DFT results

Q: What does r²SCAN give for TiCo7 in Fm-3m?
A: The bulk modulus is 192 GPa.

Task: estimate the r²SCAN result for Y2Ni3CuAl4 in P-4m2.
Answer: bulk modulus 112 GPa

Q: What does r²SCAN give for Ta4Nb3C6 in R3?
A: The bulk modulus is 270 GPa.

Q: What does r2SCAN+rVV10 give for La5GaBi2 in Pbam?
A: The bulk modulus is 45 GPa.

Task: estimate the r²SCAN result for V3Co20B6 in Fm-3m.
Answer: bulk modulus 240 GPa

Q: What does r²SCAN give for WIr5 in Cmmm?
A: The bulk modulus is 368 GPa.

Q: What does HSE06 give for YAgAl in Imm2?
A: The bulk modulus is 77 GPa.

Task: estimate the r2SCAN+rVV10 result for La8P3S5 in R-3m.
Answer: bulk modulus 83 GPa

Q: What does r²SCAN give for MgPt6In in P4/mmm?
A: The bulk modulus is 213 GPa.

Q: What does GGA-PBEsol give for MgHfO3 in R3c?
A: The bulk modulus is 171 GPa.

Task: estimate the r²SCAN result for V2CN in P63/mmc.
Answer: bulk modulus 327 GPa

Task: estimate the r2SCAN+rVV10 result for KAuS in Pnma.
Answer: bulk modulus 14 GPa

Q: What does r²SCAN give for Sc4NiRh2Pt in R-3m?
A: The bulk modulus is 140 GPa.

Q: What does GGA-PBEsol give for Cs6BiSbS6 in R3m?
A: The bulk modulus is 12 GPa.

Q: What does PET-MAD-S 1.6 (machine-learned potential) give for Pb2CdSnS4 in Cmmm?
A: The bulk modulus is 59 GPa.

Task: estimate the r2SCAN+rVV10 result for SrNi(CN)4·5H2O in C2/m.
Answer: bulk modulus 26 GPa

Task: estimate the r2SCAN+rVV10 result for La2SbTe in R-3m.
Answer: bulk modulus 59 GPa

Task: estimate the r²SCAN result for MgCu2Ga in P6_3/mmc.
Answer: bulk modulus 97 GPa

Q: What does CAM-B3LYP give for NaAlSbH in P63mc?
A: The bulk modulus is 30 GPa.

Q: What does r²SCAN give for Ca2Cu7Zn3 in P2/m?
A: The bulk modulus is 93 GPa.

Task: estimate the MACE-MPA-0 (machine-learned potential) result for AuAg3In2 in Amm2.
Answer: bulk modulus 73 GPa

Task: estimate the r²SCAN result for ZrFeGe2 in P4/nmm.
Answer: bulk modulus 127 GPa

Task: estimate the r2SCAN+U result for Fe23O25 in P-1.
Answer: bulk modulus 170 GPa
When Fe0.92O (alloy, NaCl structure (B1), Fm-3m) is measured, the bulk modulus is 147 GPa (298 K, isothermal, hydrostatic in neon, pressure derivative fixed at 4, x-ray diffraction compression).

Q: What does r2SCAN+rVV10 give for C7H12Ag3N3O6S in P-1?
A: The bulk modulus is 33 GPa.

Task: estimate the r²SCAN result for WRh7 in Fm-3m.
Answer: bulk modulus 296 GPa

Q: What does r²SCAN give for ScFeZn11 in C2/m?
A: The bulk modulus is 99 GPa.

Q: What does r2SCAN+U give for Mn2SiO4 in Pnma?
A: The bulk modulus is 129 GPa.
In experiments on it, the bulk modulus is 128.8 GPa (ultrasonic resonance).

Q: What does r²SCAN give for VW2Mo2 in C2/m?
A: The bulk modulus is 277 GPa.

Task: estimate the r²SCAN result for VCo3Zn2 in P-3m1.
Answer: bulk modulus 164 GPa

Task: estimate the GGA-PBEsol result for TiPdCuIn in F-43m.
Answer: bulk modulus 150 GPa

Task: estimate the r²SCAN result for Mn2InC in P6_3/mmc.
Answer: bulk modulus 136 GPa

Task: estimate the r²SCAN result for Mo3As2P in R32.
Answer: bulk modulus 206 GPa